We ran DFT-r2SCAN on a neutral Ag vacancy (2-fold site) in Ag3SbF12 in P-1 (32-atom cell) and found that its net spin moment of the cell is 1 μB and its largest spin moment on one atom is 0.573 μB. We ran DFT-PBEsol on SrCaCu4O6 in Pmm2 and found that its volume is 12.6 Å³/atom. We ran DFT-HSE06 on Mn2Si(P2O7)2(001) in C2/c (outermost layer O, subsurface O and P, from the bulk band edges) and found that its surface electron affinity is 2.94 eV. When Hf2TiSe6 in C2/m is calculated with r2SCAN+rVV10, the shear modulus is 18.0 GPa, the Young's modulus is 46.0 GPa, the Poisson ratio is 0.28, the density is 6.52 g/cm³, the hydrostatic bulk modulus is 27.7 GPa and the universal anisotropy index is 10. When KLiCuI3 in P21/m is calculated with r2SCAN+rVV10, the energy above hull is 21 meV/atom, the cohesive energy is 2.90 eV/atom, the density is 4.27 g/cm³ and the formation energy with spin-orbit coupling is -1.049 eV/atom. We ran DFT-r2SCAN on a-GeSeS (atomic ratio Ge:Se:S = 27:57:16) (remark: a learned potential made the glass) and found that its static dielectric constant is 6.998. We ran r2SCAN+rVV10 on C24H24CuN6O8S2 in P-1 and found that its elastic constant (C45) is -5.5 GPa, its elastic constant (C46) is -1.7 GPa and its elastic constant (C56) is 3.3 GPa. When Mg3PdGa3 in C2/m is calculated with DFT-r2SCAN (remark: metallic, and in good metals electrons carry most of the heat), the bulk over shear modulus is 1.86, the longitudinal sound speed is 4.67 km/s, the transverse sound speed is 2.61 km/s, the mean sound speed is 2.91 km/s, the Debye temperature is 331 K and the minimum lattice thermal conductivity is 0.80 W/(m K). We ran OFR2 on hexagonal close-packed Tm and found that its elastic constant C33 is 95.3 GPa, its elastic constant C44 is 31.6 GPa and its elastic constant C66 is 32.2 GPa. In experiments on it, the C33 is 81.5 GPa (ultrasonic velocities at room temperature) and the C44 is 28.2 GPa (ultrasonic velocities at room temperature). When conduction electrons in ordered W0.5Mo0.5Se2 in P-6m2 is calculated with r2SCAN with spin–orbit coupling (remark: The undoped crystal's own electrons and holes change the coefficient by 10 μV/K or more up to 10¹⁸ per cm³ at 900 K, and the second set's often at heavier doping and lower temperature too. Those values hang on the gap, and on giving electrons and holes the same relaxation time. r2SCAN usually makes a gap too narrow. HSE06 gives these bands a gap of 1.27 eV), the highest power factor over relaxation time (300 K) is 23 ×10¹⁰ W/(m K² s), the highest power factor over relaxation time (600 K) is 50 ×10¹⁰ W/(m K² s) and the highest power factor over relaxation time (900 K) is 65 ×10¹⁰ W/(m K² s). When La2RuRhGe2 in P-4m2 is calculated with DFT-HSE06 (remark: doubtful: it includes the strain energy of another functional's geometry), the formation energy is -0.96 eV/atom. When Ni9AuSn2 in P4/mmm is calculated with DFT-r2SCAN, the formation energy is -0.04 eV/atom. We ran r2SCAN+rVV10 on ordered Rb0.5K0.5ZnSb in P-3m1 and found that its bulk modulus is 30 GPa. We ran DFT-r2SCAN on OsAl in Pm-3m and found that its interband ε2 (0.5 eV) is 14, its interband ε2 (0.75 eV) is 4.9, its interband ε2 (1 eV) is 2.8, its interband ε2 (1.25 eV) is 2.1, its interband ε2 (1.5 eV) is 1.8 and its interband ε2 (2 eV) is 1.3. When MnP2S6 in C2/c is calculated with DFT-HSE06, the computed band gap is 3.01 eV. We ran DD-RSH-CAM on nitrogen-site silicon in Ba2CaC6O6N6 in R-3 (remark: further charges may be stable) and found that its transition level above valence band (0/-1) is 4.54 eV and its transition level below conduction band (0/-1) is 3.28 eV. When Cd2Sb3I in C2/c is calculated with r2SCAN+rVV10, the formation energy is -0.22 eV/atom. We ran r2SCAN+rVV10 on La8As3PS4 in R-3m and found that its nearest neighbours (La–P) is 2.98 Å, its nearest neighbours (La–S) is 3.00 Å and its nearest neighbours (La–As) is 3.01 Å. When Ag8Cu in C2/m ((100) plane strained biaxially by +3%) is calculated with SG4, the density of states within about 0.2 eV of the Fermi level is 0.267 states/eV per atom. When CdAu2F8 in P4/mcc (absolute temperature 300 K) is calculated with DFT-r2SCAN, the lattice thermal conductivity within one 100 nm grain (a) is 1.1 W/(m K), the lattice thermal conductivity within one 100 nm grain (b) is 1.1 W/(m K) and the lattice thermal conductivity within one 100 nm grain (c) is 1.5 W/(m K). We ran DFT-r2SCAN on Ca3Pd4Ga4 in I-43m and found that its volume is 20.8 Å³/atom. We ran optPBE-vdW on ordered Sc0.4In0.2Al0.4N in Imm2 and found that its electron effective mass is 0.45 m_e. When Bi3Pd3O11 in Pn-3 is calculated with DFT-r2SCAN (remark: the magnetic order is undecided), the largest atomic moment is 0.08 μB, the magnetisation is 0.05 T and the size of the spin polarisation at Fermi level is 25 %. We ran DFT-HSE06 on ordered In0.25Sc0.75N in R3m and found that its computed band gap is 2.80 eV.